First-principles data

Compound; Space group; Case; Functional; Remark; Result; measured
monoclinic Pt3AgB; C2/m; -; r2SCAN; -; "interband ε2 (0.5 eV) 55; interband ε2 (0.75 eV) 51; interband ε2 (1 eV) 44; interband ε2 (1.25 eV) 31; interband ε2 (1.5 eV) 20; interband ε2 (2 eV) 16"; -
Ti2ZnN; P63/mmc; -; r2SCAN; -; "electron phonon coupling lambda 0.46; three lowest branches share of lambda 44 %; superconducting temperature 0.75 K; superconducting temperature anisotropic 2.4 K; superconducting temperature by McMillan's formula 0.97 K; superconducting temperature by Allen and Dynes formula 0.99 K"; -
beta-PbF2; -; (111) surface plane, F-terminated, with Pb beneath, from the bulk band edges; r2SCAN; -; surface ionization energy 7.02 eV; -
tetragonal Ni12GaSb3; P4/mmm; -; r2SCAN; -; "states at the Fermi level per eV per atom of its element (Ni 3d) 0.57; states at the Fermi level per eV per atom of its element (Ga 4s) 0.012; states at the Fermi level per eV per atom of its element (Ga 4p) 0.12; states at the Fermi level per eV per atom of its element (Sb 5s) 0.014; states at the Fermi level per eV per atom of its element (Sb 5p) 0.39"; -
monoclinic YTiO3; Cc; at 300 K; r²SCAN+U; -; "cubic forces at classical thermal displacements percent of harmonic 16; four phonon percent of heat carrying phonons scattering 4; tunnelling percent of conductivity 13"; -
monoclinic SrAuZn11; C2/m; -; r2SCAN; -; "reflectance (450 nm) 72 %; reflectance (550 nm) 72 %; reflectance (633 nm) 72 %; reflectance (650 nm) 72 %"; -
Hf5SnGe2; I4/mcm; -; r2SCAN; -; mean interband ε2 from 800 to 2500 nm 29; -
monoclinic ordered Hf0.25Zr0.5Ti0.25O2; Pm; +1% biaxial strain in the (001) plane; MACE-MPA-0+D3(BJ) (machine-learned potential); -; "energy relative to the unstrained cell 1.116 meV/atom; mean in-plane stress, positive in tension 0.874 GPa"; -
monoclinic Bi2In4S9; P21/m; mobile electrons; HSE06 with spin–orbit coupling; -; "Seebeck coefficient at 600 K (doping 1e+18 per cm³) -609 μV/K; Seebeck coefficient at 600 K (doping 1e+19 per cm³) -411 μV/K; Seebeck coefficient at 600 K (doping 1e+20 per cm³) -214 μV/K; Seebeck coefficient at 600 K (doping 1e+21 per cm³) -34 μV/K"; -
Pnnm OsSb2(110)/I-42d CuBSe2(101) interface; -; -; r²SCAN+rVV10; -; "work of separation 1.06 J/m²; shortest distance across 2.48 Å; interface dipole -0.34 eV"; -
monoclinic NaAcSn2Br8; P2/m; -; r²SCAN+rVV10; -; "energy above hull 86 meV/atom; cohesive energy 3.41 eV/atom; density 4.43 g/cm³; formation energy with spin-orbit coupling -1.420 eV/atom"; -
P42/mnm IrO2(101)/Pnma NiGe(011) interface; -; -; r²SCAN+rVV10; -; "work of separation 1.82 J/m²; shortest distance across 1.80 Å; contact potential 0.58 eV"; -
orthorhombic La3Ge; Pnma; -; r2SCAN; -; "electrons per atom (filled shells, Ge 4p) 3.0; band centre from the Fermi level (filled shells, Ge 4p) -1.80 eV"; -
cubic Mg6Ga2N; Fm-3m; -; PET-OMat-S (machine-learned potential); without LO-TO splitting; top optical phonon 464 cm⁻¹; -
cubic ordered Hf0.5Ti0.5Zn2; F-43m; -; r2SCAN; -; "electrons per atom (filled shells, Hf 5d) 3.7; band centre from the Fermi level (filled shells, Hf 5d) -1.99 eV; electrons per atom (filled shells, Ti 3d) 3.1; band centre from the Fermi level (filled shells, Ti 3d) -1.23 eV; electrons per atom (filled shells, Zn 3d) 9.9; band centre from the Fermi level (filled shells, Zn 3d) -7.56 eV"; -
orthorhombic GeOF2; Pnna; -; r²SCAN and r²SCAN+rVV10; -; static permittivity 4.1; -
R-3m Bi2GeTe4(0001) on Pnma SrV2O6(100); -; -; r²SCAN+rVV10 with HSE06 band edges; -; valence offset (film less substrate) 3.53 eV; -
AgSbSCl2; Cmcm; -; r²SCAN+rVV10 shifted to the HSE06 gap; -; "calculated onset above band gap 0.64 eV; onset of direct absorption at 10 per μm 3.08 eV; direct absorption at 589 nm 0.41 per μm; efficiency of an ideal solar cell 0.5 μm thick by direct absorption 13.4 %"; -
Sc6Si10O29; P-1; -; r2SCAN; -; energy of formation -3.30 eV per atom; -
orthorhombic Ti2Sn3; Cmce; -; r2SCAN; -; bulk modulus 95 GPa; -
tetragonal Sr3GeO5; P4/ncc; Eu at the Sr position, site 8f at 0.06 0.94 0.25; r²SCAN with HSE06 band edges; -; zero phonon line (hole capture at charge 0) 2.66 eV; -
orthorhombic MnGaB; Cmmm; -; r2SCAN; -; bulk modulus 124 GPa; -
Fe2Pd3Pt; Cmmm; -; r2SCAN; -; "interband ε2 (3 eV) 15; interband ε2 (5 eV) 5.4"; -
I-42m Cu2ZnGeS4(110)/P-43m Cu3NbS4(110) interface, lattice match 3; -; -; r²SCAN+rVV10; -; "work of separation 0.943 J/m²; shortest distance across 2.22 Å"; -
monoclinic MgZn2Se3; Cc; Al at the Mg position, in the growth that favours it most; r²SCAN with HSE06 band edges; -; "formation energy with Fermi level at valence band top (charge +1) -1.77 eV; formation energy with Fermi level at valence band top (charge 0) 0.98 eV"; -
orthorhombic SrBi2Nb2O9; -; -; HSE06; -; volume 14.0 Å³ per atom; volume = 13.53 Å³/atom (diffraction)
vacancy-ordered double perovskite Cs2TcCl6; Fm-3m; at 300 K; r²SCAN+rVV10; -; "median free path (heat carriers) 15 nm; median speed (heat carriers) 1.5 km/s; median lifetime (heat carriers) 7.6 ps"; -
EuAgSF; P4/nmm; -; PBEsol; -; volume 17.5 Å³ per atom; -
tetragonal SrMnIrSi2; I-4m2; -; r2SCAN; -; "nearest neighbours (Ir–Si) 2.42 Å; nearest neighbours (Mn–Si) 2.42 Å; nearest neighbours (Sr–Si) 3.19 Å"; -
trigonal Tc3CO; P-3m1; -; PBEsol; -; volume 11.8 Å³ per atom; -
trigonal Hf2TiV2Se10; P-3m1; -; LDA; -; volume 20.3 Å³ per atom; -
triclinic Na4PoO5; P-1; -; r2SCAN; -; "density-of-states mass of the electrons 0.52 mₑ; density-of-states mass of the holes 18.46 mₑ; electrons' least distance to the next band, among the states near their edge 1.18 eV; electron mass in the lightest direction 0.49 mₑ; electron mass in the heaviest direction 0.63 mₑ; distance from the electrons' edge to the other spin's 0.00 eV"; -